Compound  Space group  Theory  Remark  Result  expt.
PdLi2  P6/mmm, no. 191  r²SCAN with spin–orbit coupling  The undoped crystal's own electrons and holes change the coefficient by 10 μV/K or more up to 10²¹ per cm³ at 300 K, up to 10²¹ at 600 K and up to 10²¹ at 900 K, and the second set's often at heavier doping and lower temperature too. Those values, of which some even have their sign reversed, hang on the overlap, and on giving electrons and holes the same relaxation time. HSE06 gives these bands no gap  thermoelectric power of the undoped crystal at 300 K with density-of-states scattering -1 uV/K; thermoelectric power of the undoped crystal at 600 K with density-of-states scattering -2 uV/K; thermoelectric power of the undoped crystal at 900 K with density-of-states scattering -2 uV/K  -
MoV3  Fm-3m, no. 225  r²SCAN  -  ε2 at 0.5 eV excluding the intraband (Drude) term 139; ε2 at 0.75 eV excluding the intraband (Drude) term 77; ε2 at 1 eV excluding the intraband (Drude) term 32; ε2 at 1.25 eV excluding the intraband (Drude) term 23; ε2 at 1.5 eV excluding the intraband (Drude) term 24; ε2 at 2 eV excluding the intraband (Drude) term 27  -
Fm-3m Ag(100) on R-3m SrCN2(01-12), fit 2  -  r²SCAN+rVV10 with HSE06 band edges  this method failed a lab check: a barrier's change between two metals on one substrate  Schottky barrier Φn 2.26 eV; Schottky barrier Φp 2.15 eV  -
BiGeTe3  P21/m  r²SCAN+rVV10  -  elastic shear modulus 9.9 GPa; Young's modulus E 26.9 GPa; Poisson's ratio ν 0.36; density ρ 6.98 g cm⁻³; bulk modulus B 30.3 GPa; elastic anisotropy (universal index) 2.1  -
MgLi4TeO6  C2, no. 5  r²SCAN  -  principal component of the electric field gradient at the magnesium site 0.60 ×10²¹ V/m²; magnesium electric field gradient (EFG) asymmetry parameter 0.41; abs(CQ) for Mg 2.90 MHz; highest Mg NQR frequency 0.843 MHz; principal component of the electric field gradient at the tellurium site -2.04 ×10²¹ V/m²; tellurium electric field gradient (EFG) asymmetry parameter 0.21  -
CrLiGe2O6 pyroxene  -  r²SCAN+U  -  Weiss constant θ 12 K  Curie-Weiss temperature = -6.5 K
KHf10O2N9  P-3m1  r²SCAN  -  net magnetization 0.00 μB/atom  -
Mn12Zn6MgO24  P1, no. 1  r²SCAN+U  -  effective density of states in the valence band at 300 K 1.6e+20 cm⁻³; energy offset ΔE to the next same-spin valence band 0.24 eV; absolute energy difference between the majority- and minority-spin VBMs 0.07 eV  -
IrRuGeSi  P4mm, no. 99  GGA-PBEsol  -  wavenumber of the lowest-lying optical phonon at the Brillouin zone centre (negative if imaginary) 52.03 1/cm  -
RbLi2PSe2S2  Fmm2, no. 42  BLYP  -  average ε∞ 4.295; orientationally averaged refractive index in the long-wavelength limit 2.072  -
TaZr4Ge3  I4/mcm, no. 140  PET-OMat-S (machine-learned potential)  -  wavenumber of the lowest-lying optical phonon at the Brillouin zone centre (negative if imaginary) 80.83 1/cm  -
FeZnAgF6  P-31c, no. 163  r²SCAN+U  -  rms displacement of F along c at 298 K 0.156 Å; u_rms of F perpendicular to c at 298 K 0.137 Å  -